Simulation summary

crystal & symmetry & case & functional & remark & result & experiment \\
\hline
ordered In0.75Ga0.25Sb & P-43m, cubic & - & PET-OMAD-S (machine-learned potential) & - & arithmetic mean of the Voigt and Reuss shear moduli 21.17 GPa; E_VRH 54.45 GPa; Γ-point frequency of the computational cell's topmost phonon branch 190.8 cm^-1; energy of mixing ΔE_mix (reference states: GaSb and InSb, both in space group F-43m) 9.703 meV atom⁻¹; isotropic Poisson ratio (VRH) 0.286; Vickers hardness HV from an empirical formula 3.197 GPa & - \\
VWSi4 & P4/mmm, tetragonal & - & PET-OMAD-S (machine-learned potential) & - & arithmetic mean of the Voigt and Reuss shear moduli 152.7 GPa; E_VRH 363.0 GPa; c11 329.7 GPa; c12 134.6 GPa; c13 93.15 GPa; c33 454.6 GPa & - \\
Ti3Cr2N5 & C2/m, monoclinic & - & PET-OMat-S (machine-learned potential) & - & arithmetic mean of the Voigt and Reuss shear moduli 130.3 GPa; E_VRH 330.6 GPa; isotropic Poisson ratio (VRH) 0.269; speed of sound (longitudinal, polycrystalline) 8.508 km/s; aggregate shear-wave velocity VS 4.785 km/s; Debye temperature from elastic constants 754.6 K & - \\
CdHgZnTe3 & P3m1 & - & PET-OMAD-S (machine-learned potential) & - & arithmetic mean of the Voigt and Reuss shear moduli 15.18 GPa; E_VRH 40.72 GPa; c11 65.72 GPa; c12 32.41 GPa; c13 28.17 GPa; c33 76.81 GPa & - \\
ordered Mg0.5Zn0.5S0.5Se0.5 & R3m, rhombohedral & - & PET-OMAD-S (machine-learned potential) & - & arithmetic mean of the Voigt and Reuss shear moduli 21.52 GPa; E_VRH 57.39 GPa; c11 90.83 GPa; c12 41.21 GPa; c13 36.56 GPa; c33 107.1 GPa & - \\
ordered GaTe0.125Se0.875 & P3m1, trigonal & - & PET-OMat-S+D3(BJ) (machine-learned potential) & - & arithmetic mean of the Voigt and Reuss shear moduli 17.78 GPa; E_VRH 44.64 GPa; c11 86.81 GPa; c12 24.61 GPa; c13 10.32 GPa; c33 37.66 GPa & - \\
B2 GaRu & Pm-3m, cubic & - & PET-OMAD-S (machine-learned potential) & - & arithmetic mean of the Voigt and Reuss shear moduli 89.58 GPa; E_VRH 234.8 GPa; c11 296.9 GPa; c12 161.2 GPa; c44 107.9 GPa; isotropic Poisson ratio (VRH) 0.310 & - \\
CuAu-ordered Ga0.5Al0.5N & P-4m2, tetragonal & - & PBEsol & - & arithmetic mean of the Voigt and Reuss shear moduli 111.2 GPa; E_VRH 280.6 GPa; c11 383.3 GPa; c12 53.25 GPa; c13 153.9 GPa & - \\
AlN & F-43m & - & revPBE & - & arithmetic mean of the Voigt and Reuss shear moduli 116.7 GPa; E_VRH 289.9 GPa; c11 274.3 GPa; c12 144.2 GPa; c44 172.4 GPa; isotropic Poisson ratio (VRH) 0.242 & AlN (P63mc): shear modulus 131 GPa; AlN (hexagonal, P63mc): Poisson's ratio 0.25 (ceramic); AlN (phase not stated): Young's modulus 320 GPa (298 K, sintered engineering ceramic, bending) \\
BaSnHfZrO6 & R3m, rhombohedral & - & MACE-MPA-0 (machine-learned potential) & - & arithmetic mean of the Voigt and Reuss shear moduli 59.31 GPa; E_VRH 154.4 GPa; c11 235.7 GPa; c12 95.23 GPa; c13 78.06 GPa; c33 201.5 GPa & - \\
TiTaRe2 & P4mm, tetragonal & - & PET-OMat-S (machine-learned potential) & - & arithmetic mean of the Voigt and Reuss shear moduli 105.6 GPa; E_VRH 276.4 GPa; c11 386.9 GPa; c12 175.8 GPa; c13 179.2 GPa; c33 336.8 GPa & - \\
rock-salt LiCl & Fm-3m & - & PBEsol & - & arithmetic mean of the Voigt and Reuss shear moduli 23.74 GPa; E_VRH 58.14 GPa; c11 63.60 GPa; c12 20.97 GPa; c44 25.51 GPa & shear modulus 19.23 GPa (rock salt, 295 K, Hill average of measured single-crystal constants, ultrasonic pulse), Young's modulus 47.97 GPa (NaCl structure, polycrystal, 298 K, Voigt-Reuss-Hill average of single-crystal constants, from single-crystal elastic constants), C11 49.4 GPa (single crystal, 300 K), C12 23.1 GPa (single crystal, 300 K), C44 24.95 GPa (B1, single crystal, 298 K, adiabatic) \\
rock-salt calcium oxide & - & - & LDA & - & arithmetic mean of the Voigt and Reuss shear moduli 86.99 GPa; E_VRH 213.1 GPa; c11 261.2 GPa; c12 63.16 GPa; c44 79.79 GPa; isotropic Poisson ratio (VRH) 0.225 & shear modulus 80.59 GPa (lime, 298 K), Young's modulus 181 GPa (polycrystal, 273 K), C11 223 GPa (NaCl type, single crystal, 298 K, adiabatic), C12 57.81 GPa (rock salt, 298 K, sound velocities), C44 81 GPa (NaCl type, single crystal, 298 K, adiabatic), Poisson's ratio 0.223 (rock salt, 273 K, Hill average of single-crystal constants, ultrasonic pulse) \\
WRuCuAl5 & P4/mmm, tetragonal & - & r2SCAN & - & arithmetic mean of the Voigt and Reuss shear moduli 108.3 GPa; E_VRH 267.3 GPa; c11 270.6 GPa; c12 136.6 GPa; c13 99.95 GPa; c33 293.6 GPa & - \\
B2 ScRu & - & - & PET-OMAD-S (machine-learned potential) & - & arithmetic mean of the Voigt and Reuss shear moduli 48.81 GPa; E_VRH 131.3 GPa; c11 227.2 GPa; c12 98.07 GPa; c44 40.43 GPa; isotropic Poisson ratio (VRH) 0.345 & Young's modulus 155 GPa (B2) \\
PtCuAl & P3m1, trigonal & - & EAM (force field) & doubtful: it relaxed to a cell whose proportions differ from the given one's by over 8% & arithmetic mean of the Voigt and Reuss shear moduli 45.95 GPa; E_VRH 124.9 GPa; c11 236.1 GPa; c12 129.9 GPa; c13 96.81 GPa; c33 214.8 GPa & - \\
IrAgNiAl3 & P4mm, tetragonal & - & PET-OMat-S (machine-learned potential) & - & arithmetic mean of the Voigt and Reuss shear moduli 58.99 GPa; E_VRH 155.6 GPa; c11 241.5 GPa; c12 96.29 GPa; c13 118.4 GPa; c33 159.7 GPa & - \\
T2-MgAl2C2 & - & +2% uniaxial strain along [11-20] & PBEsol & - & arithmetic mean of the Voigt and Reuss shear moduli 92.44 GPa; E_VRH 224.9 GPa; strain-induced change in total energy 3.373 meV atom⁻¹; stress along the uniaxial loading direction (positive for tension) 4.840 GPa; isotropic Poisson ratio (VRH) 0.216 & - \\
CaMg3O4 & Pm-3m, cubic & - & PBE & - & arithmetic mean of the Voigt and Reuss shear moduli 98.61 GPa; E_VRH 237.2 GPa; Γ-point frequency of the computational cell's topmost phonon branch 555.6 cm^-1; isotropic Poisson ratio (VRH) 0.203; speed of sound (longitudinal, polycrystalline) 8.890 km/s; aggregate shear-wave velocity VS 5.430 km/s & - \\
B1 potassium iodide & - & - & PBEsol & - & arithmetic mean of the Voigt and Reuss shear moduli 6.08 GPa; E_VRH 15.65 GPa; c11 29.62 GPa; c12 3.46 GPa; c44 3.44 GPa; isotropic Poisson ratio (VRH) 0.286 & shear modulus 5.96 GPa (NaCl structure, polycrystal, 298 K, Voigt-Reuss-Hill average of single-crystal constants, from single-crystal elastic constants), Young's modulus 14 GPa, C11 27 GPa (NaCl type, single crystal), C12 4.5 GPa (ultrasonic pulse technique), C44 3.8 GPa (single crystal, 298 K), Poisson's ratio 0.265 (298.15 K) \\
WTaCuAl5 & P4/mmm, tetragonal & - & MACE-MPA-0 (machine-learned potential) & - & arithmetic mean of the Voigt and Reuss shear moduli 73.55 GPa; E_VRH 192.5 GPa; c11 203.3 GPa; c12 175.0 GPa; c13 100.3 GPa; c33 365.1 GPa & - \\
ordered Ge0.25Si0.75 & P3m1, trigonal & - & PBEsol & - & arithmetic mean of the Voigt and Reuss shear moduli 58.63 GPa; E_VRH 143.8 GPa; c11 175.8 GPa; c12 50.55 GPa; c13 33.42 GPa & - \\
rock-salt sodium fluoride & - & - & PBEsol & - & arithmetic mean of the Voigt and Reuss shear moduli 31.51 GPa; E_VRH 77.79 GPa; c11 102.8 GPa; c12 21.77 GPa; c44 26.61 GPa; isotropic Poisson ratio (VRH) 0.234 & shear modulus 31 GPa (polycrystal, 298 K), Young's modulus 77 GPa (polycrystal, 298 K), C11 97 GPa (NaCl type, single crystal, 300 K), C12 24.2 GPa (single crystal), C44 28.99 GPa (NaCl structure, single crystal, 4.2 K, adiabatic), Poisson's ratio 0.24 (single crystal, 300 K, isotropic average of handbook single-crystal elastic constants) \\
MgHg2Te3 & I-4m2, tetragonal & - & PBE & - & arithmetic mean of the Voigt and Reuss shear moduli 12.74 GPa; E_VRH 34.00 GPa; c11 56.09 GPa; c12 18.91 GPa; c13 28.84 GPa & - \\
hexagonal zinc selenide & - & - & PET-OMAD-S (machine-learned potential) & - & arithmetic mean of the Voigt and Reuss shear moduli 29.04 GPa; E_VRH 75.71 GPa; c11 106.1 GPa; c12 49.12 GPa; c13 36.73 GPa; c33 120.3 GPa & ZnSe (F-43m): shear modulus 29.1 GPa, Young's modulus 71 GPa (Kodak Irtran 4) \\
Ta2WN3 & P-62m, hexagonal & - & MACE-MPA-0 (machine-learned potential) & - & arithmetic mean of the Voigt and Reuss shear moduli 76.40 GPa; E_VRH 213.7 GPa; c11 463.2 GPa; c12 365.7 GPa; c13 255.3 GPa; c33 498.3 GPa & - \\
pyrite iron disulfide & Pa-3, cubic & - & PBEsol & - & arithmetic mean of the Voigt and Reuss shear moduli 151.8 GPa; E_VRH 356.6 GPa; c11 455.5 GPa; c12 46.15 GPa; c44 124.1 GPa & shear modulus 125.8 GPa (pyrite, isotropic mean value for mineral), Young's modulus 286.8 GPa (pyrite, 298 K, average value), C11 361 GPa (pyrite, single crystal, 298 K), C12 31 GPa (pyrite, single crystal, 298 K), C44 105.4 GPa (pyrite, single crystal, 298 K) \\
ordered HgSe0.25S0.75 & P-43m, cubic & - & PET-OMAD-S (machine-learned potential) & - & arithmetic mean of the Voigt and Reuss shear moduli 14.09 GPa; E_VRH 38.96 GPa; Γ-point frequency of the computational cell's topmost phonon branch 258.6 cm^-1; energy of mixing ΔE_mix (reference states: HgS and HgSe, both in space group F-43m) 3.535 meV atom⁻¹; isotropic Poisson ratio (VRH) 0.383; speed of sound (longitudinal, polycrystalline) 3.094 km/s & - \\
KLaO2 & R-3m, rhombohedral & - & BLYP & - & arithmetic mean of the Voigt and Reuss shear moduli 37.95 GPa; E_VRH 95.35 GPa; c11 158.1 GPa; c12 51.85 GPa; c13 25.52 GPa & - \\
purple plague (AuAl2) & - & - & PET-OMAD-S (machine-learned potential) & - & arithmetic mean of the Voigt and Reuss shear moduli 36.29 GPa; E_VRH 97.29 GPa; c11 133.2 GPa; c12 85.84 GPa; c44 48.33 GPa; Γ-point frequency of the computational cell's topmost phonon branch 313.6 cm^-1 & - \\
NaCl-type silver chloride & - & started as rocksalt & PBEsol & - & arithmetic mean of the Voigt and Reuss shear moduli 7.82 GPa; E_VRH 22.42 GPa; c11 78.08 GPa; c12 46.24 GPa; c44 4.64 GPa; isotropic Poisson ratio (VRH) 0.434 & shear modulus 8.1 GPa (rocksalt), Young's modulus 19.99 GPa (single crystal), C11 60.1 GPa (single crystal, 293 K, ultrasonic), C12 36 GPa (NaCl structure), C44 6.25 GPa (single crystal, 293 K, ultrasonic), Poisson's ratio 0.41 (cerargyrite) \\
Ta4WN5 & P-6m2, hexagonal & - & PET-OMat-S (machine-learned potential) & - & arithmetic mean of the Voigt and Reuss shear moduli 203.7 GPa; E_VRH 509.9 GPa; c11 632.8 GPa; c12 200.1 GPa; c13 176.2 GPa; c33 715.4 GPa & - \\